1. NbSi$_{4}$W (#65): r2SCAN lowest zone-center optical phonon frequency (negative if imaginary) 171.8 1/cm
2. ScAu2 (I4/mmm): LDA lowest zone-center optical phonon frequency (negative if imaginary) 103.5 1/cm
3. YScN2 (P-4m2): PBEsol lowest zone-center optical phonon frequency (negative if imaginary) 203.6 1/cm, orientationally averaged electronic relative permittivity ε$_{r}$,∞ 6.850, average lattice thermal conductivity at 300 K 41.58 W/(m K), κ$_{L}$ perpendicular to c at 300 K 46.44 W/(m K), κ$_{L}$,c(300 K) 31.86 W/(m K), Tr(κ$_{L}$)/3 at 300 K with zero isotopic mass variance 41.59 W/(m K)
4. Al$_{2}$CuNi (#123): r2SCAN lowest zone-center optical phonon frequency (negative if imaginary) 157.2 1/cm, phonon-induced electrical resistivity parallel to the basal plane at 300 K 5.529 uOhm cm, phonon resistivity ρ$_{ph}$ parallel to c at T = 300 K 6.074 uOhm cm, electron-phonon coupling constant λ 0.229, 300 K electron mean free path 23.20 nm
5. NbRuPtIr (P4mm): PBEsol lowest zone-center optical phonon frequency (negative if imaginary) 69.53 1/cm, phonon-induced electrical resistivity parallel to the basal plane at 300 K 13.46 uOhm cm, phonon resistivity ρ$_{ph}$ parallel to c at T = 300 K 43.38 uOhm cm, electron-phonon coupling constant λ 0.473, 300 K electron mean free path 6.738 nm
6. 2H-LiNbS$_{2}$: PBEsol lowest zone-center optical phonon frequency (negative if imaginary) 61.69 1/cm, average lattice thermal conductivity at 300 K 15.80 W/(m K), κ$_{L}$ perpendicular to c at 300 K 21.79 W/(m K), Tr(κ$_{L}$)/3 at 300 K with zero isotopic mass variance 16.05 W/(m K)
7. B$_{2}$NP (#115): GFN1-xTB (tight binding) lowest zone-center optical phonon frequency (negative if imaginary) 387.7 1/cm
8. MgSe$_{2}$Zn (#186): PET-OMAD-S+D3(BJ) (machine-learned potential) lowest zone-center optical phonon frequency (negative if imaginary) 30.99 1/cm, average lattice thermal conductivity at 300 K 8.095 W/(m K), κ$_{L}$ perpendicular to c at 300 K 8.782 W/(m K), κ$_{L}$,c(300 K) 6.720 W/(m K), Tr(κ$_{L}$)/3 at 300 K with zero isotopic mass variance 8.413 W/(m K)
9. Ba$_{2}$Cl$_{4}$CuI$_{2}$ (#139): MACE-MPA-0 (machine-learned potential) lowest zone-center optical phonon frequency (negative if imaginary) -29.77 1/cm
10. Al$_{2}$GaN$_{3}$ (#119): PBEsol lowest zone-center optical phonon frequency (negative if imaginary) 210.7 1/cm, average lattice thermal conductivity at 300 K 118.4 W/(m K), κ$_{L}$ perpendicular to c at 300 K 140.3 W/(m K), Tr(κ$_{L}$)/3 at 300 K with zero isotopic mass variance 123.8 W/(m K)
11. gamma-TiAl (P4/mmm), at 6 GPa: LDA lowest zone-center optical phonon frequency (negative if imaginary) 290.8 1/cm
12. CuIrMoW (#25): PBEsol lowest zone-center optical phonon frequency (negative if imaginary) 102.5 1/cm
13. Co$_{3}$Ni$_{2}$Ru (#164): SevenNet-l3i5 (machine-learned potential) lowest zone-center optical phonon frequency (negative if imaginary) 54.27 1/cm
14. MgO$_{2}$Zn (#166): PBEsol lowest zone-center optical phonon frequency (negative if imaginary) 163.1 1/cm
15. InAl2N3 (I-4m2), -1.5% biaxial strain in the (001) plane: PBEsol lowest zone-center optical phonon frequency (negative if imaginary) 151.3 1/cm, average lattice thermal conductivity at 300 K 97.16 W/(m K), κ$_{L}$ perpendicular to c at 300 K 119.5 W/(m K), Tr(κ$_{L}$)/3 at 300 K with zero isotopic mass variance 97.82 W/(m K)
16. Si$_{2}$TaZr (#123): MACE-MPA-0 (machine-learned potential) lowest zone-center optical phonon frequency (negative if imaginary) 75.35 1/cm
17. AuCu3-type Pd$_{3}$Sc: LDA lowest zone-center optical phonon frequency (negative if imaginary) 143.7 1/cm
18. tetragonal BaCu$_{2}$S$_{2}$: PBEsol lowest zone-center optical phonon frequency (negative if imaginary) 76.68 1/cm, average lattice thermal conductivity at 300 K 1.846 W/(m K), κ$_{L}$ perpendicular to c at 300 K 1.980 W/(m K), κ$_{L}$,c(300 K) 1.576 W/(m K), Tr(κ$_{L}$)/3 at 300 K with zero isotopic mass variance 1.853 W/(m K) [expt.: thermal conductivity = 0.86 W/(m K) (polycrystal, 295 K, laser flash), thermal conductivity = 0.6 W/(m K) (polycrystal, 295 K, total thermal conductivity)]
19. cubic strontium fluoride, -2.4% biaxial strain in (001), no Poisson relaxation: PET-OMat-S (machine-learned potential) lowest zone-center optical phonon frequency (negative if imaginary) 225.1 1/cm
20. Nb2O5 (C2/m): PBE lowest zone-center optical phonon frequency (negative if imaginary) 95.93 1/cm
21. β-cristobalite silicon dioxide (#122): PBEsol lowest zone-center optical phonon frequency (negative if imaginary) 138.6 1/cm
22. D022 titanium trialuminide, uniaxial strain ε = -0.8% along [001]: LDA lowest zone-center optical phonon frequency (negative if imaginary) 206.5 1/cm
23. L12 LaPd3 (Pm-3m): PET-OMAD-S (machine-learned potential) lowest zone-center optical phonon frequency (negative if imaginary) 99.83 1/cm